According to r2SCAN with HSE06 band edges, a missing O atom in tetragonal tritin tetroxide (#135) (site 8g at 0.33 0.83 0.25) (remark: further charges may be stable) has a PL band width W(300 K) for electron capture by the +1 state of 0.49 eV.

According to DFT-HSE06, Cd5(BO3)3F (Cm) has a theoretical band gap of 3.4 eV.

At the DFT-r2SCAN level, orthorhombic MnY₂O₂Se₂ (#36) shows an E_hull of 58 meV per atom, a cohesive energy (E_coh) of 5.83 eV atom⁻¹ and a D_calc of 5.44 g/cm³.

At the r2SCAN+rVV10 level, AgSe2Br6 (P-1) shows an E_hull of 35 meV per atom, a cohesive energy (E_coh) of 2.11 eV atom⁻¹ and a D_calc of 4.54 g/cm³.

According to vdW-DF-cx, hcp terbium has an orientation-averaged shear modulus G of 24.7 GPa, an E_iso of 62.0 GPa, a Poisson coefficient ν in the isotropic approximation of 0.256, an elastic stiffness constant C11 of 74.6 GPa, an elastic stiffness constant C12 of 23.1 GPa and an elastic stiffness constant C13 of 24.9 GPa. In the lab, it shows a shear modulus of 22.1 GPa (CRC handbook value), a Young's modulus of 57.5 GPa (low reliability), a Poisson's ratio of 0.26 (polycrystal, 298 K), a C11 of 68.55 GPa (295 K, measured values compiled by Hearmon), a C12 of 25 GPa (hexagonal, single crystal, 298 K) and a C13 of 22.99 GPa (single crystal, 295 K, ultrasonic pulse superposition).

At the DFT-r2SCAN level, tetragonal Pd₅Y₄Sr (#123) shows a ΔEf of -0.8 eV atom⁻¹.

According to DFT-HSE06, BaLaAlSe4 (P21/m) has a theoretical direct gap Eg^dir of 2.33 eV and a theoretical band gap with SOC of 2.00 eV.

At the HSEsol level, marcasite-type iron diselenide shows a theoretical direct gap Eg^dir of 2.46 eV.

According to r2SCAN+SOC, electrons in CuPt-ordered InGaP2 (R3m) has a maximum power factor divided by relaxation time at 300 K of 6.4 ×10¹⁰ W/(m K² s), a maximum power factor divided by relaxation time at 600 K of 24 ×10¹⁰ W/(m K² s) and a maximum power factor divided by relaxation time at 900 K of 49 ×10¹⁰ W/(m K² s).

According to DFT-r2SCAN, orthorhombic Au₃Cu₄Pd (#51) has a Vzz at the Pd nucleus of 1.91 ×10²¹ V/m², an absolute value of the nuclear quadrupole coupling constant of palladium of 30.5 MHz and a frequency of the uppermost Pd NQR line of 8.98 MHz.

According to r2SCAN+rVV10 and r2SCAN, monoclinic DyO₂H₂Cl (#11) has an electron Fröhlich coupling constant of 3.35, an electron-polaron binding energy Eb of 165 meV, a polaron effective mass m*p (electron) of 2.0 m₀, a hole–LO-phonon Fröhlich coupling αh of 4.53, an Eb (hole polaron) of 229 meV and an effective LO phonon energy ħω_LO of 47 meV.

At the r2SCAN+rVV10 level, orthorhombic UCdCsTe₃ (#63) shows an average volume per atom of 38 Å³ per atom.